formula & method & unit cell volume [Å³] \\
\hline
K2Si6GeO15 (Cc, 96 atoms per cell, diffraction) & experiment & 1276 \\
Hf9Ni11 (I4/m, 40 atoms per cell, polycrystal, powder XRD) & experiment & 627.5 \\
Cs2PdF6 (cubic, Fm-3m, Z = 4) & experiment & 731.4 \\
KFe2S3 (Cmcm, 24 atoms per cell, powder X-ray diffraction) & experiment & 540.3 \\
TeIr (P63/mmc, Z = 2, diffraction) & experiment & 72.37 \\
ZrRu (Pm-3m, Z = 1, diffraction) & experiment & 34.33 \\
SrSbSe2F (P4/nmm, 10 atoms per cell, powder diffraction) & experiment & 249.9 \\
NdNiSn (Pnma, 12 atoms per cell, diffraction) & experiment & 255.5 \\
NaH5C3SN2O4 (P21/c, 64 atoms per cell, 298 K, diffraction) & experiment & 673.5 \\
ScAlO3 (Pnma, Z = 4, diffraction) & experiment & 186.1 \\
LaTa7O19 (P-6c2, Z = 2, X-ray diffraction) & experiment & 673.4 \\
CsAl(MoO4)2 (P-3m1, Z = 1) & experiment & 214.5 \\
Ba2CaSi4B2O14 (I-42m, Z = 4, diffraction) & experiment & 1236 \\
GdMgPt (P-62m, 9 atoms per cell, diffraction) & experiment & 192.9 \\
PbO (P4/nmm, Z = 2, 295 K, diffraction) & experiment & 79.33 \\
Mn3Ni2Si (eta (unfilled Ti2Ni type), Fd-3m, 96 atoms per cell) & experiment & 1245 \\
Ag2F3 (orthorhombic KAgF3-type distorted perovskite, Pnma, Z = 4, Pnma setting, powder XRD) & experiment & 288.8 \\
Cs3Cr2Br9 (P63/mmc, Z = 2, diffraction) & experiment & 911.7 \\
LiInO2 (tetragonal, α-LiFeO2 type, I41/amd, 16 atoms per cell, X-ray diffraction) & experiment & 174.1 \\
TmAgTe2 (P-421m, 8 atoms per cell, polycrystal, powder XRD) & experiment & 227.3 \\
AgAsN4S6O2F6 (Pcca, Z = 4, diffraction) & experiment & 1395 \\
VB2 (AlB2 type, P6/mmm, 3 atoms per cell) & experiment & 23.8 \\
GaH8C4Cl3O (P21/m, 34 atoms per cell, 173 K, diffraction) & experiment & 453.1 \\
CeRh3C (perovskite (C-filled Cu3Au type), Pm-3m, 5 atoms per cell) & experiment & 69.78 \\
CuNi2S4 (fletcherite, Fd-3m, Z = 8) & experiment & 862.8 \\
La3Ta2N6 (I4/mmm, Z = 2, 293 K, diffraction) & experiment & 338.3 \\
YV2Al20 (CeCr2Al20 type, Fd-3m, Z = 8) & experiment & 3055 \\
Ba14CaN6Na14 (Fm-3m, 140 atoms per cell, 293 K) & experiment & 5731 \\
Fe3P (D0_e, I-4, Z = 8) & experiment & 370 \\
CdTe (hexagonal, P63mc, 4 atoms per cell) & experiment & 135.1 \\
U2MoO8 (Pbam, 44 atoms per cell, diffraction) & experiment & 644 \\
PbFI (PbFCl type, P4/nmm, Z = 2) & experiment & 158 \\